At the DFT-r2SCAN level, BiUTe (space group P4/nmm) (remark: the magnetic order is undecided) shows a largest local moment of 2.75 Bohr magnetons, a saturation magnetisation μ_0M_s of 0.36 T, an abs(P(EF)) of 70 % and an E(lowest non-FM order) − E(FM) of 2 meV per magnetic atom. Measurements on it find a saturation moment per atom of 0.7333 μB (single crystal, along c, 2 K, VSM magnetisation against field). At the r2SCAN+U level, Tl2V2Cl5F (space group P4/mmm) shows a largest local moment of 2.18 Bohr magnetons, a saturation magnetisation μ_0M_s of 0.00 T and an E(lowest non-FM order) − E(FM) of -38 meV per magnetic atom. At the DFT-r2SCAN level, Cr2TaNbO8 (space group P2) shows a largest local moment of 2.39 Bohr magnetons, a saturation magnetisation μ_0M_s of 0.00 T and an E(lowest non-FM order) − E(FM) of -11 meV per magnetic atom. According to r2SCAN+U, FeClF (space group P21) has a largest local moment of 3.41 Bohr magnetons, a saturation magnetisation μ_0M_s of 0.00 T and an E(lowest non-FM order) − E(FM) of -16.6 meV per magnetic atom. At the r2SCAN+U level, CdFeTeO6 (space group P312) shows a largest local moment of 3.40 Bohr magnetons, a saturation magnetisation μ_0M_s of 0.00 T and an E(lowest non-FM order) − E(FM) of -5 meV per magnetic atom. At the DFT-r2SCAN level, MgNiS4 (space group P21/c) shows a largest local moment of 1.31 Bohr magnetons, a saturation magnetisation μ_0M_s of 0.00 T and an E(lowest non-FM order) − E(FM) of -75 meV per magnetic atom. At the r2SCAN+U level, Ra5Mn2O9 (space group Imm2) shows a largest local moment of 2.59 Bohr magnetons, a saturation magnetisation μ_0M_s of 0.00 T and an E(lowest non-FM order) − E(FM) of -2 meV per magnetic atom. According to r2SCAN+rVV10, RuReCl6 (space group P-31m) has a largest local moment of 1.58 Bohr magnetons and a saturation magnetisation μ_0M_s of 0.00 T. At the DFT-r2SCAN level, Li2MnOS (space group Imma) shows a largest local moment of 3.77 Bohr magnetons, a saturation magnetisation μ_0M_s of 0.00 T and an E(lowest non-FM order) − E(FM) of -219 meV per magnetic atom. According to DFT-r2SCAN, KPdF3 (space group Pm-3m) has a largest local moment of 1.21 Bohr magnetons, a saturation magnetisation μ_0M_s of 0.00 T and an E(lowest non-FM order) − E(FM) of -370 meV per magnetic atom. At the r2SCAN+U level, Cs2Ba2V3F12 (space group P-3m1) shows a largest local moment of 2.23 Bohr magnetons, a saturation magnetisation μ_0M_s of 0.00 T and an E(lowest non-FM order) − E(FM) of -75 meV per magnetic atom. At the DFT-r2SCAN level, ZrNbNi2 (space group Pmma) shows a largest local moment of 0.28 Bohr magnetons, a saturation magnetisation μ_0M_s of 0.15 T, an abs(P(EF)) of 15 % and an E(lowest non-FM order) − E(FM) of 0.0 meV per magnetic atom. At the DFT-PBEsol level, Li4(O2)F3 (space group R-3m) (remark: the magnetic order is undecided) shows a largest local moment of 0.32 Bohr magnetons, a saturation magnetisation μ_0M_s of 0.16 T, an abs(P(EF)) of 98 % and an E(lowest non-FM order) − E(FM) of 0.0 meV per magnetic atom. At the r2SCAN+U level, MnSiF6 (space group P21/c) (remark: the magnetic order is undecided) shows a largest local moment of 4.30 Bohr magnetons, a saturation magnetisation μ_0M_s of 0.00 T and an E(lowest non-FM order) − E(FM) of 0.0 meV per magnetic atom. According to r2SCAN+U, Cd2Ni3F15 (space group P1) (remark: the magnetic order is undecided) has a largest local moment of 0.91 Bohr magnetons, a saturation magnetisation μ_0M_s of 0.05 T and an E(lowest non-FM order) − E(FM) of 0.0 meV per magnetic atom. At the DFT-PBE level, BaEuTe2 (space group R-3m) shows a largest local moment of 6.86 Bohr magnetons, a saturation magnetisation μ_0M_s of 0.52 T, an abs(P(EF)) of 89 % and an E(lowest non-FM order) − E(FM) of 2 meV per magnetic atom. At the DFT-r2SCAN level, YCoB4 (space group Pbam) shows a largest local moment of 0.95 Bohr magnetons, a saturation magnetisation μ_0M_s of 0.00 T, an abs(P(EF)) of 0.0 % and an E(lowest non-FM order) − E(FM) of -24 meV per magnetic atom. At the DFT-r2SCAN level, Mn2Cu4GaAl (space group R-3m) shows a largest local moment of 3.77 Bohr magnetons, a saturation magnetisation μ_0M_s of 0.87 T, an abs(P(EF)) of 7 % and an E(lowest non-FM order) − E(FM) of 32 meV per magnetic atom. According to r2SCAN+rVV10, MnSb2F12 (space group P-1) has a largest local moment of 4.24 Bohr magnetons, a saturation magnetisation μ_0M_s of 0.00 T and an E(lowest non-FM order) − E(FM) of -3 meV per magnetic atom. According to r2SCAN+U+rVV10, Mn4NI5 (space group I-4) has a largest local moment of 3.88 Bohr magnetons, a saturation magnetisation μ_0M_s of 0.00 T and an E(lowest non-FM order) − E(FM) of -105.4 meV per magnetic atom. At the DFT-r2SCAN level, Sr2BiFeO6 (space group C2/m) shows a largest local moment of 3.77 Bohr magnetons, a saturation magnetisation μ_0M_s of 0.00 T and an E(lowest non-FM order) − E(FM) of -142 meV per magnetic atom. At the r2SCAN+D3 level, La3CeO4Cl4 (space group P4mm) shows a largest local moment of 0.93 Bohr magnetons, a saturation magnetisation μ_0M_s of 0.00 T and an E(lowest non-FM order) − E(FM) of -2 meV per magnetic atom. At the r2SCAN+U level, MnTcO3 (space group P-1) shows a largest local moment of 4.06 Bohr magnetons, a saturation magnetisation μ_0M_s of 0.00 T and an E(lowest non-FM order) − E(FM) of -106.3 meV per magnetic atom. At the DFT-r2SCAN level, Mn2NbSn (space group P42/mmc) shows a largest local moment of 3.63 Bohr magnetons, a saturation magnetisation μ_0M_s of 0.00 T, an abs(P(EF)) of 0.0 % and an E(lowest non-FM order) − E(FM) of -49 meV per magnetic atom.